- MgZnO2 in P-6m2, No. 187: HSE06+BSE refractive index at 589 nm with excitons 1.991
- MgLa2SnO6 in R-3, No. 148: G0W0+BSE refractive index at 589 nm with excitons 2.072
- ScGa2AlN4 in P-42m: HSE06+BSE refractive index at 589 nm with excitons 2.547
- c-boron nitride, (111) biaxial strain, ε_∥ = +1%, ε_⊥ = 0: HSE06+BSE refractive index at 589 nm with excitons 2.258 [observed: unstrained BN (F-43m): refractive index 2.1 (300 K, infrared)]
- lithium gallate in I-42d, No. 122: HSE06+BSE refractive index at 589 nm with excitons 1.878 [observed: LiGaO2 (Pna21): refractive index 1.735 (single crystal, at 1600 nm, greatest principal value, x and z indices not resolved)]
- zinc metasilicate ilmenite, (10-10) biaxial strain, ε_∥ = +2%, ε_⊥ = 0: HSE06+BSE refractive index at 589 nm with excitons 1.954 [observed: unstrained ZnSiO3 (amorphous): refractive index 1.65 (at 589 nm)]